| compound | conventional cell volume [Å³], experimental |
|---|---|
| MnP2H9C2NO7 (Cc, 88 atoms per cell, diffraction) | 773 |